DFT results

pyrite-type N2Si
functional: DFT (r2SCAN)
dω/dP of the highest-frequency phonon: 3.1 cm-1/GPa
−d ln ω_max/d ln V: 1.08
minimum mode Grüneisen parameter γ_min (ω ≥ 50 cm-1): 0.71
B: 351 GPa
observed: bulk modulus 354 GPa

HfNb5 in Cmmm
functional: DFT (r2SCAN)
interband ε_2 at 0.5 eV: 107
interband ε_2 at 0.75 eV: 47
interband ε_2 at 1 eV: 36
interband ε_2 at 1.25 eV: 21
interband ε_2 at 1.5 eV: 16
interband ε_2 at 2 eV: 14

C4H12Br6O4Ta2 in P-1
functional: HSE06+D3
calculated energy gap: 3.6 eV

La2Mg16Sn in R3m
functional: DFT (r2SCAN)
C11: 83.9 GPa
C12: 21.0 GPa
C13: 15.7 GPa
C33: 95.2 GPa
C44: 32.3 GPa
C14: -1.0 GPa

La2CoGeN in P21/m
functional: DFT (r2SCAN)
magnetization: 0.16 T
spin polarization at the Fermi level: -51 %

Ga2Ni2Sr in P4/nmm
functional: PBEsol+DMFT
max. long-lived d moment (PM state): 0.094 μ_B
maximum equal-time d-shell moment: 0.972 μ_B
quasiparticle mass renormalisation: 1.211

NiPd3Si4 in P21/m
functional: DFT (r2SCAN)
ħω_p: 5.1 eV
Fermi velocity v_F (rms): 0.73 ×10⁶ m/s
sum of the spin-up and spin-down DOS at the Fermi energy: 0.26 per eV per atom
λ_ep: 0.35
λ_tr: 0.39
phonon energy at which the cumulative transport electron-phonon coupling reaches half its total: 16 meV

Pt5Se6Te4 in P-1
functional: optB88-vdW
average DOS within approximately ±0.4 eV of the Fermi level: 0.321 states/eV per atom

Au2Ca2Sb in Immm
functional: r2SCAN+rVV10
interband ε_2 at 0.5 eV: 9.4
interband ε_2 at 0.75 eV: 10
interband ε_2 at 1 eV: 15
interband ε_2 at 1.25 eV: 14
interband ε_2 at 1.5 eV: 17
interband ε_2 at 2 eV: 18

ordered Hf0.8Zr0.2Se1.6Te0.4 in Cm, 2D sheet, 1 layer
functional: HSE06+D3(BJ)
remark: doubtful: this k-mesh is coarse for a metal
surface electron affinity χ: 4.8 eV

CuScY in Pnma
functional: DFT (r2SCAN)
C44: 44.3 GPa
C55: 1.3 GPa
C66: 42.7 GPa

C in Fd-3m, B on C's site next to Be on C's site
functional: hybrid DFT (HSE06)
(0/-) thermodynamic transition level above the valence band edge: 0.70 eV
(0/-) thermodynamic transition level below the conduction band edge: 4.61 eV
(-/2-) thermodynamic transition level above the valence band edge: 3.44 eV
(-/2-) thermodynamic transition level below the conduction band edge: 1.86 eV

NbPt3 in Pmmn, +0.5% biaxial strain in the (100) plane
functional: DFT (r2SCAN)
cell volume per atom: 16 A^3/atom
observed: unstrained NbPt3 (P21/m): volume 15.35 Å³/atom (diffraction)

AgIn2SbTe2 in I-4m2
functional: r2SCAN+rVV10
modulus of rigidity: 16 GPa
tensile modulus: 43 GPa

Bi2O9Sr4 in P21/c
functional: DFT (r2SCAN)
ρ: 6.54 g/cm3
ΔE vs. competing phases: -10 meV per atom
cohesive energy (E_coh): 4.69 eV per atom

BaNiO2 in Cmcm
functional: r2SCAN+U shifted to the HSE06 gap
refractive index along the a axis at 589 nm: 2.15
refractive index at 589 nm for light polarized along b: 2.09
n (E ∥ c, λ = 589 nm): 2.34

InLiO7P2 in P21
functional: DFT (r2SCAN)
modulus of rigidity: 39.3 GPa
tensile modulus: 97.0 GPa
Poisson coefficient: 0.23
ρ: 3.53 g/cm3
bulk modulus B: 52.7 GPa
universal anisotropy index (5G_V/G_R + K_V/K_R − 6): 0.95
observed: density 3.58 g/cm³ (monoclinic, calculated from lattice parameters)

Ir2TaZn in I4/mmm
functional: DFT (r2SCAN)
minimum Ir–Zn interatomic distance: 2.71 Å
minimum Ta–Ir interatomic distance: 2.71 Å

F6MgNb in C2/m, (021) surface plane, outermost layer half a layer of F, subsurface half a layer of Mg, F, half a layer of F and Nb, from the bulk band edges
functional: hybrid DFT (HSE06)
surface ionization potential: 6.6 eV

Pd5Si4Ti in P4/mmm
functional: DFT-LDA
magnetic moment per atom: 0.0 Bohr magnetons per atom

CoIr2 in Immm
functional: DFT (r2SCAN)
optical absorption per unit volume of a small spherical particle in water between 400 and 700 nm: 7.7 μm²/μm³
optical absorption per unit volume of a small spherical particle in water between 700 and 1350 nm: 2.7 μm²/μm³

RhSiZr2 in Amm2
functional: DFT (r2SCAN)
cell volume per atom: 18 A^3/atom

B6Sr in Pm-3m
functional: HSE06 + SOC
thermopower S (undoped, T = 300 K): -33 μV/K
thermopower S (undoped, T = 600 K): -18 μV/K
thermopower S (undoped, T = 900 K): -18 μV/K

Ca3GaAl in Cmcm
functional: DFT (r2SCAN)
interband ε_2 at 3 eV: 6.7
interband ε_2 at 5 eV: 4.2